The electron affinity of thallium (Tl) is 0.32 eV. Osmium (Os) has an electron affinity of 1.08 eV. Hydrogen (H)'s electron affinity is 0.75 eV. In the gas phase, germanium (Ge) has an electron affinity of 1.23 eV as a free atom.